First-principles data

Within r2SCAN meta-GGA, BeGa2Te4 (I-4) is found to have a high-frequency relative permittivity of 8.97.
GaPO4 (Cc) was studied in r2SCAN meta-GGA, where its high-frequency relative permittivity equals 2.33, its lowest zone-centre optical mode frequency equals 30 cm⁻¹ and its highest Γ-point phonon frequency including LO–TO splitting equals 1185 cm⁻¹. In experiments on GaPO4 (P3121), the electronic permittivity is 2.57 (optical).
tetragonal CdIn2SiP4 (I-42m) was studied in r2SCAN meta-GGA, where its high-frequency relative permittivity equals 9.62, its lowest zone-centre optical mode frequency equals 68 cm⁻¹ and its highest Γ-point phonon frequency including LO–TO splitting equals 473 cm⁻¹.
Within r2SCAN meta-GGA, thortveitite-type scandium digermanate is found to have a high-frequency relative permittivity of 3.58, a lowest zone-centre optical mode frequency of 32 cm⁻¹ and a highest Γ-point phonon frequency including LO–TO splitting of 1078 cm⁻¹.